When HfPt7Si2 [I4/mmm, no. 139] is calculated with r2SCAN, the volume is 16 Å³ per atom.
We ran LDA on TiCo4Pt [F-43m, no. 216] and found that its volume is 11 Å³ per atom.
We ran SevenNet-l3i5 (machine-learned potential) on Mn3N [P6322, no. 182] ((10-10) in-plane biaxial strain of +1.6%) and found that its volume is 11 Å³ per atom.
We ran r2SCANh on ScNi [Pm-3m, no. 221] and found that its volume is 16 Å³ per atom. When it is measured, the volume is 15.94 Å³/atom (diffraction).
When YIrAl2 [Cmcm, no. 63] is calculated with r2SCAN, the volume is 19 Å³ per atom.
We ran r2SCAN+D3(BJ) on ordered GaSe0.5S0.5 [R3m, no. 160] and found that its volume is 23 Å³ per atom.
We ran r2SCAN on CaAg2AlSe4 [I222] and found that its volume is 24 Å³ per atom.
When monoclinic CoSb2 [P21/c] is calculated with r2SCAN+rVV10, the volume is 20 Å³ per atom.
When Rb2MgZnF6 [Fm-3m, no. 225] is calculated with r2SCAN, the volume is 14 Å³ per atom.
When AuSiAs [R3m, no. 160] (-1.5% uniaxial deformation along [11-20]) is calculated with r2SCAN+SOC, the volume is 22 Å³ per atom.
We ran PET-OMAD-S (machine-learned potential) on AlGaSe5 [I-4, no. 82] (P = 2 GPa) and found that its volume is 22 Å³ per atom.
When Rb4Ag2SbAs [Amm2] is calculated with r2SCAN+rVV10, the volume is 35 Å³ per atom.
When Ca3Zn2Ga [P4/mmm] (-0.5% biaxial strain in the (100) plane) is calculated with HSE06, the volume is 25 Å³ per atom.
When FeNiRh4Al2 [P4/mmm, no. 123] is calculated with r2SCAN, the volume is 13 Å³ per atom.
When ordered SrSe0.2S0.8 [C2/m, no. 12] is calculated with r2SCAN+rVV10, the volume is 28 Å³ per atom.
We ran CHGNet 0.3.0 (machine-learned potential) on RuAlO4 [P21/c, no. 14] and found that its volume is 10 Å³ per atom.